With DFT-HSE06, we obtain for disilver carbonate (P$\bar{6}$2m) a calculated E$_g$^dir of 2.43 eV. Calculations on RbBr2Cl (R3m) with DFT-r2SCAN yield a net magnetic moment μ of 0.00 μB per atom. Calculations on Ni$_3$Zn$_3$Ge$_2$ (Pmm2) ([001], [010] shear strain component = +3.38%) with DFT-r2SCAN yield a mean nearest-neighbor separation of 2.485 Å, a smallest first-neighbour distance of nickel of 2.448 Å and a maximum distance from Ni to its first-shell neighbors of 2.803 Å. With PBEsol+D3(BJ), we obtain for a (1 0 0)-oriented Au$_3$CuSn$_4$ surface (C2/m) (16.1 Å thick layer) a WF of 4.60 eV. With DFT-HSE06, we obtain for zinc antimonite (Pbcn) a calculated E$_g$^dir of 3.50 eV. Calculations on Ca2TmAgTe4 (#65) (element: Ag) with r²SCAN, harmonic yield a lowest zone-centre optical mode frequency calculated with r2SCAN (negative if imaginary) of -16 cm^-1, a highest zone-centre mode frequency from r²SCAN, neglecting LO–TO splitting of 214 cm^-1, a lowest wavenumber of the cell-doubling phonons calculated with r2SCAN (negative if imaginary) of -17 cm^-1, a largest imaginary phonon frequency (r2SCAN, given as negative, 0 if none) of -17 cm^-1 and a r²SCAN maximum phonon frequency ω$_{max}$ of 217 cm^-1. With DFT-PBE, we obtain for Au substituting for Cd in CsCdF3 (R-3m) (under +3% of biaxial strain in the (111) plane (on the ordered crystal's own axes), 25% Au) an a of 6.642 Å, a c-axis length of 7.805 Å, an average distance from the impurity site to the 6 nearest atoms of 2.333 Å and a per-atom volume change ΔV/V$_0$ of 1.424 %. Calculations on cubic rubidium triiodoplumbate with PBE+SOC (remark: without LO-TO splitting) yield a highest-frequency Γ mode without LO–TO splitting of 46 cm^-1. With DFT-PBEsol, we obtain for CaCdTl4 (Cmmm) a volumetric mass density of 10.05 g/cm3 and an electronic density of states at the Fermi level N(E$_F$) of 0.45 per eV per atom. With DFT-PBEsol, we obtain for SrPb$_3$ (Pm$\bar{3}$m) a volume of 30.1 Å^3/atom. In experiments on SrPb3 (P4/mmm), the volume is 30.84 Å³/atom (diffraction). Calculations on Os2Ir4Be4Si5 (Fmmm) with DFT-r2SCAN yield a ΔH$_f$ of -0.44 eV per atom. With optB88-vdW, we obtain for MoTiC$_2$ (R$\bar{3}$m) (lattice fixed to that of MoVC$_2$) a calculated E$_g$ of 0.00 eV. With DFT-r2SCAN, we obtain for SrPd$_3$P (P4/nmm) a calculated E$_g$ of 0.00 eV. Calculations on CsTaMoO$_6$ (Cc) with DFT-r2SCAN yield a calculated E$_g$ of 3.16 eV. Calculations on Cs$_2$Li$_3$MgAs$_2$ (P3m1) with DFT-r2SCAN yield a ΔH$_f$ of -0.61 eV per atom. Calculations on Ce$_3$PbB (Pm$\bar{3}$m) with DFT-PBE yield a ΔH$_f$ of -0.24 eV per atom. Calculations on MoVC2 (R-3m) with PET-OMAD-S (machine-learned potential) yield an incompressibility of 307 GPa. Calculations on BeCdSSe (P3m1) with PBEsol+D3(BJ) yield a Θ$_D$ (elastic) of 288.0 K. Calculations on lithium borocarbide (P6$_3$/mmc) with DFT-r2SCAN yield a volumetric mass density of 2.17 g/cm3 and a cohesive energy of 5.58 eV per atom. With DFT-r2SCAN, we obtain for YMgGaSi$_2$ (P3m1) a volumetric mass density of 3.76 g/cm3, a signed distance to the hull of all other phases (positive above) of 98 meV per atom, a cohesive energy of 4.00 eV per atom and an electronic density of states at the Fermi level N(E$_F$) of 0.15 per eV per atom. Calculations on Mg3Nb6O11 (P-3m1) with DFT-r2SCAN yield a shear modulus G of 95 GPa and a tensile modulus of 246 GPa. With PBE0@PBE, we obtain for wurtzite ZnO (P63mc) a calculated E$_g$ of 3.32 eV. Experimentally, it has a band gap of 3.2 eV (wurtzite). With DFT-PBE, we obtain for FeCo$_5$Ge$_4$ (Cm) a calculated E$_g$ of 0.00 eV. Calculations on bismuth tellurium bromide (P3m1) with r²SCAN+rVV10 yield a ΔH$_f$ of -0.55 eV per atom. Experimentally, it has a formation enthalpy of -127.2 kJ/mol (298 K, from decomposition vapour pressure data). With DFT-r2SCAN, we obtain for a thin (001)-oriented layer of W$_2$Re (roughly 13 Å in thickness, corresponding to a {110} face of the cubic parent) a DOS at the Fermi level of 0.802 states/eV per atom. With DFT-r2SCAN, we obtain for Li$_2$NiCrO$_4$ (Imma) a volumetric mass density of 4.60 g/cm3, a signed distance to the hull of all other phases (positive above) of 8 meV per atom, a cohesive energy of 4.83 eV per atom and an electronic density of states at the Fermi level N(E$_F$) of 0.31 per eV per atom. Calculations on BaPbBr$_3$Cl (Pmc2$_1$) with DFT-r2SCAN yield a signed distance to the hull of all other phases (positive above) of 28 meV per atom. With DFT-PBE, we obtain for cerium orthotantalate (P2/c) a volumetric mass density of 7.77 g/cm3, a signed distance to the hull of all other phases (positive above) of -40 meV per atom and a cohesive energy of 7.32 eV per atom. With r²SCAN+rVV10, we obtain for NiMnCl$_6$ (R$\bar{3}$) a volumetric mass density of 3.45 g/cm3, a signed distance to the hull of all other phases (positive above) of 69 meV per atom and a cohesive energy of 3.12 eV per atom. With optB88-vdW, we obtain for PtCuAl4 (I422) a ΔH$_f$ of -0.46 eV per atom. With DFT-r2SCAN, we obtain for lutecium (P6$_3$/mmc) an elastic stiffness coefficient c$_{13}$ of 19.92 GPa, an elastic stiffness coefficient c$_{33}$ of 90.31 GPa, an elastic stiffness coefficient c$_{44}$ of 26.97 GPa, a direction-averaged Drude plasma frequency of 4.109 eV, an ab-plane unscreened plasma frequency of 3.423 eV and a free-carrier plasma energy in the c direction of 5.217 eV. Measurements on it find a C13 of 27.8 GPa (hcp, single crystal, 198 K), a C33 of 80.9 GPa (single crystal) and a C44 of 26.79 GPa (single crystal, ultrasonic). With r²SCAN, we obtain for WSe$_2$:Ta (N_Ta = 10^19.3 cm⁻³, T$_{growth}$ = 1100 °C, anion share = 0.75) (remark: an upper limit) a compensating charge density (log10 of the value in cm⁻³) of 12.